First-principles data

1. LaPtH3 (#63): r2SCAN average volume per atom 12.0 Å3/atom
2. Ge5Si (#156), +1.5% (11-20) biaxial strain: PET-OMAD-S (machine-learned potential) average volume per atom 22.7 Å3/atom
3. Cs2AgBiBr6 (Fm-3m), at 1.5 GPa: r2SCAN average volume per atom 34.6 Å3/atom
4. Ba(SeH)I (#62): r²SCAN+rVV10 average volume per atom 29.3 Å3/atom
5. Pr2PtSi3 (#191): r²SCAN+rVV10 average volume per atom 21.2 Å3/atom
6. PbSn3 (#187): PBEsol average volume per atom 30.3 Å3/atom
7. double perovskite Ba2YSbO6: r2SCAN average volume per atom 15.0 Å3/atom
8. rock-salt SrS (#225): PBEsol average volume per atom 26.6 Å3/atom; vs measured: volume = 27.26 Å³/atom (diffraction)
9. fcc Ca (Fm-3m), -1% biaxial strain in the (111) plane: PET-OMat-S (machine-learned potential) average volume per atom 41.4 Å3/atom; vs measured: unstrained Ca (Fm-3m): volume = 43.93 Å³/atom (298 K, diffraction)
10. α-CaF2, +0.5% [001] uniaxial strain: PBEsol+D3(BJ) average volume per atom 13.0 Å3/atom; vs measured: unstrained CaF2 (Fm-3m): volume = 13.59 Å³/atom (298 K, diffraction)
11. cubic ZnS, -1.5% (001) biaxial strain: Stillinger-Weber (force field) average volume per atom 19.5 Å3/atom; vs measured: unstrained ZnS (F-43m): volume = 19.78 Å³/atom (diffraction)
12. LiO2 (#166): r²SCAN+rVV10 average volume per atom 8.9 Å3/atom; vs measured: LiO2 (Fm-3m): volume = 8.59 Å³/atom (diffraction)
13. BaBeSi2O6 (#4): r2SCAN average volume per atom 12.4 Å3/atom
14. HfRh (#221): r2SCAN average volume per atom 17.1 Å3/atom; vs measured: volume = 16.80 Å³/atom (diffraction)
15. TlNbOBr4 (#5): vdW-DF3-opt2 average volume per atom 26.9 Å3/atom
16. RbMo2Br4Cl3 (#5): r²SCAN+U average volume per atom 30.1 Å3/atom
17. arsenopyrite-type OsAsS: rev-vdW-DF2 average volume per atom 16.7 Å3/atom
18. CaPt5 (#191): PBEsol average volume per atom 17.8 Å3/atom
19. NbS2ICl (#2): r²SCAN+rVV10 average volume per atom 25.2 Å3/atom
20. Na3OsO6 (#4): r2SCAN average volume per atom 12.7 Å3/atom
21. Li4Ca3(CO3)5 (#155): r2SCAN average volume per atom 11.5 Å3/atom
22. RuRhNiAl3 (#99): PET-OMAD-S (machine-learned potential) average volume per atom 12.7 Å3/atom
23. VWCO (#160): PBEsol average volume per atom 10.2 Å3/atom
24. Ga3AlAs4 (I-42m): PBEsol+D3(BJ) average volume per atom 22.5 Å3/atom
25. Gd2Ru5Ga9 (#139): r2SCAN average volume per atom 15.9 Å3/atom
26. KRuP (#129): r²SCAN+rVV10 average volume per atom 27.1 Å3/atom
27. Rb2O (#164): r²SCAN+rVV10 average volume per atom 28.1 Å3/atom; vs measured: Rb2O (Fm-3m): volume = 25.52 Å³/atom (diffraction)
28. HgCdSiTe4 (#82): r²SCAN+rVV10 average volume per atom 33.7 Å3/atom
29. HfNbC2 (#141): r2SCAN average volume per atom 11.8 Å3/atom
30. Mn2NiSb (P4/nmm): r²SCAN+rVV10 average volume per atom 14.6 Å3/atom
31. GeP (#123): r²SCAN+D4 average volume per atom 17.7 Å3/atom; vs measured: GeP (C2/m): volume = 20.75 Å³/atom (90 K, diffraction)
32. TiTaGe2 (#123): LDA average volume per atom 15.6 Å3/atom